First-principles data

Compound	Symmetry	Case	Functional	Result	measured
CTe2	P42/mnm, No. 136	at p = 1.5 GPa	B3PW91	calculated lowest direct bandgap 2.398 eV	-
LiTaO3	Cmcm	-	HSE06@PBE	calculated lowest direct bandgap 5.666 eV	LiTaO3 (R3c): smallest direct gap 4.9 eV (298 K)
CdZn2S3	P3m1	-	WC	calculated lowest direct bandgap 1.339 eV	-
BeZn4Se5 (beryllium zinc selenide)	R3m, No. 160	-	GGA-PBEsol	calculated lowest direct bandgap 1.554 eV	-
Mg2AgAlS4	I-42m	(100) surface, 8.5 Å film	HSE12s	calculated lowest direct bandgap 2.636 eV	-
NaSrP (sodium strontium phosphide)	P-62m, No. 189	-	GW (G0W0 from PBEsol)	calculated lowest direct bandgap 2.102 eV	-
Cs2PdH4 (cesium palladium hydride)	P42/mnm, No. 136	+3.6% strain along the [001] axis, no transverse cell relaxation	B3PW91	calculated lowest direct bandgap 4.573 eV	-
ZrSnS3Se	P3m1	-	optB88-vdW	calculated lowest direct bandgap 1.125 eV	-
ordered MgSe0.5Te0.5	I-42d, No. 122	at p = 1.5 GPa	r²SCAN	calculated lowest direct bandgap 3.156 eV	-
CuNbO3 (copper niobium oxide)	C2/m, No. 12	under biaxial strain of +1% in the (001) plane	HSE	calculated lowest direct bandgap 2.376 eV; ΔE vs. the undeformed cell 1.052 meV atom⁻¹; direction-averaged in-plane stress σip (positive for tension) 1.233 GPa	unstrained CuNbO3 (C2/m): smallest direct gap 2.09 eV (powder, diffuse reflectance)
Ba2Bi2O5 (barium bismuth oxide)	P21/c, No. 14	+0.75% axial strain in the [010] direction	HSE	calculated lowest direct bandgap 3.015 eV	-
Cs2PdS2	Immm	-	DD-r2SCANH	calculated lowest direct bandgap 2.882 eV	-
pyrite FeS2	-	at p = 15 GPa	HSE	calculated lowest direct bandgap 2.076 eV	-
TiS2 (titanium sulfide)	P63mc, No. 186	ultrathin sheet, layer count 5	HSE06+D3	calculated lowest direct bandgap 0.918 eV	-
GaS (gallium sulfide)	Pnnm, No. 58	-	RS-DDH	calculated lowest direct bandgap 3.096 eV	GaS (hexagonal, P63/mmc): smallest direct gap 3.05 eV
BAl3N2As2	Cm, No. 8	-	HSE	calculated lowest direct bandgap 0.648 eV	-